Computed values

[DFT (r2SCAN)] Ir2MnSe4 [C2/m]: atomic volume = 20.0 Å³/atom
[TM] A15 Mo3Sn [Pm-3n]: atomic volume = 16.4 Å³/atom
[DFT-PBEsol] CaO2 [C2/c]: atomic volume = 12.1 Å³/atom
[DFT (r2SCAN)] CGeSi8 [R3m]: atomic volume = 18.4 Å³/atom
[MACE-MPA-0+D3(BJ) (machine-learned potential)] Br5Cs2HfI [I4mm], -2% biaxial strain in the (110) plane: atomic volume = 36.3 Å³/atom
[r²SCAN+U] HfTi3O5 [Pm]: atomic volume = 11.0 Å³/atom
[DFT (r2SCAN)] Al2Sr3Zn3 [Cmcm]: atomic volume = 26.0 Å³/atom
[DFT (r2SCAN)] beta-K2SO4-type Cs2SeO4 [Pnma]: atomic volume = 21.8 Å³/atom [measured: volume = 21.71 Å³/atom (diffraction)]
[DFT (r2SCAN)] La8RuGa2 [C2/m]: atomic volume = 29.7 Å³/atom
[DFT (r2SCAN)] AgGa3Ti5 [P63/mcm]: atomic volume = 16.1 Å³/atom
[DFT-PBEsol] InLaNi2 [R-3m]: atomic volume = 19.4 Å³/atom
[r²SCAN+rVV10] Ba5Br2Ge2 [Cmce]: atomic volume = 39.1 Å³/atom
[r²SCAN+rVV10] TaSb3O8 [P-1]: atomic volume = 13.0 Å³/atom
[DFT (r2SCAN)] Au5Cu5La2 [Pmmm]: atomic volume = 18.4 Å³/atom
[rev-vdW-DF2] NbRuTa2 [P4/mmm]: atomic volume = 16.6 Å³/atom
[DFT-PBEsol] AlCr8 [I4/mmm], -0.5% uniaxial strain along [001]: atomic volume = 11.4 Å³/atom